- CuInSTe [I212121], strained +1.2% in shear between [100] and [010]: AM05 energy relative to the unstrained cell 0.361 meV/atom, shear stress 0.381 GPa
- Bi2ScGaO6 [R3]: HSE06 static dielectric constant 29
- C2H4O2Se [P-1]: r2SCAN+D4 formation energy -0.3 eV/atom
- KZn(SO4)Br [P4/n]: r2SCAN highest vibration at Γ, without the longitudinal shift 1171 cm⁻¹, frequency of the strongest infrared line 1095 cm⁻¹, share of the strongest infrared line in the strength of all 55 %, strength of the strongest infrared line 2291 km/mol per formula unit, strength per volume of all the infrared lines 30.36 km/mol per Å³
- Pd2Cu3Cd4In [R-3m]: r2SCAN formation energy -0.2 eV/atom
- cubic mercury telluride [F-43m], 4 GPa: PBEsol+D3(BJ) volume 31 Å³/atom [experiment: HgTe (F-43m) at ambient pressure: volume = 33.85 Å³/atom (diffraction)]
- Cs2CdSnPo4 [I-42m]: the RPA on the volume (on PBEsol's orbitals) volume by the RPA 40.96 Å³ per atom
- AsSeBr [P21/m]: vdW-DF-cx density 4.97 g/cm³, energy above competing phases -25 meV/atom
- Pb2HgO2Cl2 [C2/m], (001) surface: r2SCAN+rVV10 surface energy 0.2 J/m2
- IrRhAl2 [P4/mmm]: PBEsol density 10.93 g/cm³, mean distance to the nearest neighbour 2.582 Å, mean distance from Ir to its 8 nearest neighbours 2.582 Å, mean distance from Rh to its 8 nearest neighbours 2.582 Å
- NaNbO3 (sodium niobate) [R3c]: PBE density 4.40 g/cm³, energy above competing phases 12 meV/atom, cohesive energy 5.99 eV/atom [experiment: NaNbO3 (natroniobite): density = 4.4 g/cm³ (natural mineral, specific gravity)]
- TiTaVC3 [I4mm]: PET-OMat-S (machine-learned potential) elastic constant C44 160.0 GPa, Poisson's ratio (Hill average) 0.226, longitudinal speed of sound in a polycrystal 7.821 km/s, transverse speed of sound in a polycrystal 4.651 km/s, elastic Debye temperature 706.2 K